* orthorhombic Pb8S5Se3 [Pmm2], neutral Se self-interstitial, cell size N_atoms = 32: MS2 theoretical widest gap near the Fermi level 0.415 eV, theoretical gap between filled and empty levels 0.415 eV
* Cs2Li2SiS4 [P-1]: r2SCAN+rVV10 mean electron mass 0.59 m_e
* orthorhombic TiNiSi [Pnma], dilute Te dopant: DFT (r2SCAN) (remark: it replaces Si) heat of solution at saturation 1.22 eV, change of volume 10.0 Å³ per solute atom
* Bi2WO6 [C2/m]: DFT (r2SCAN) energy of formation -1.82 eV/atom; vs observed: Bi2WO6 (Pca21): formation enthalpy = -1441 kJ/mol, or -1.659 eV/atom (oxide-melt solution calorimetry)
* tetragonal Mg2Cd3TeS4 [I-4m2]: r2SCAN + SOC valence spin splitting 1 meV, valence spin splitting coefficient α 0.09 eV Å, conduction spin splitting 0.00 meV
* tetragonal Hf7ZrO16 [I-4m2], (101) surface plane, terminated by 2 O, with 2 O and Hf3Zr beneath, from the bulk band edges: hybrid DFT (HSE06) surface electron affinity 2.01 eV
* tetragonal Ta5RhPt4 [P4/mmm]: DFT (r2SCAN) mean Bader basin volume (Ta) 13.5 Å³, mean Bader basin volume (Rh) 17.0 Å³, mean Bader basin volume (Pt) 18.9 Å³
* tetragonal Fe2SeS [P4mm]: r2SCAN+rVV10 rms displacement at 298 K (Fe, c) 0.132 Å, rms displacement at 298 K (Fe, perpendicular to c) 0.099 Å, rms displacement at 298 K (Se, c) 0.109 Å, rms displacement at 298 K (Se, perpendicular to c) 0.113 Å, rms displacement at 298 K (S, c) 0.111 Å, rms displacement at 298 K (S, perpendicular to c) 0.112 Å
* orthorhombic Y3Pt2Ga9 [Immm]: DFT (r2SCAN) (remark: has imaginary modes; without LO-TO splitting) top optical phonon 243 cm-1
* trigonal GeSb4Se4 [P-3m1]: r2SCANh volume 28.9 Å³/atom
* monoclinic La6As3P2Te [C2/m]: r2SCAN+rVV10 permittivity at 633 nm (ε1) 9.5, permittivity at 633 nm (ε2) 7.6
* tetragonal La2Zn7Al [P-4m2]: DFT (r2SCAN) electrons per atom (filled shells, Al 3p) 3.1, band centre from the Fermi level (filled shells, Al 3p) -2.47 eV